Calculated properties

| crystal | space group | experiment | theory | V/N [A^3/atom] |
|---|---|---|---|---|
| CaZrN2 | R-3m | - | HSE06 hybrid DFT | 13.2 |
| HfGa | I41/amd | HfGa (Pbcm): volume 18.35 Å³/atom (diffraction) | r2SCAN meta-GGA | 18.4 |